| Compound | Space group | Theory | Result | experimental value |
|---|---|---|---|---|
| rubidium hexafluorophosphate (RbPF$_{6}$) | C2/m | PBEsol | lowest zone-center optical phonon frequency (negative if imaginary) 34.17 1/cm | - |
| LaAlO3 | Cmcm | HSE06 | high-frequency dielectric constant ε$_{∞}$ 3.19; n 1.79; double refraction 0.007; reflectance R (hν < E$_{g}$) 0.080; α$_{e}$ 7.47 Å³ per formula unit | LaAlO3 (R-3c): refractive index = 2 (at 1240 nm, spectroscopic ellipsometry); LaAlO3 (phase not stated): electronic permittivity = 4 |